When orthorhombic Na2CdSiO4 (Pmn2_1, No. 31) is calculated with r2SCAN meta-GGA, the ε(0) is 5.8. Experiment gives Li3N (P63/mmc) a = 3.552, c = 6.311 Å (powder, 293 K). Experiment gives Li3N (hexagonal, P6/mmm) a density of 1.27 g/cm³ (298 K). When beta-trilithium nitride is calculated with DFT (PBEsol), the ρ is 1.716 g/cm³, the average nearest-neighbor distance ⟨dNN⟩ is 2.042 angstrom, the a is 3.524 angstrom, the c-axis lattice parameter is 6.270 angstrom and the average N-site bond length (11 nearest neighbors) is 2.185 angstrom.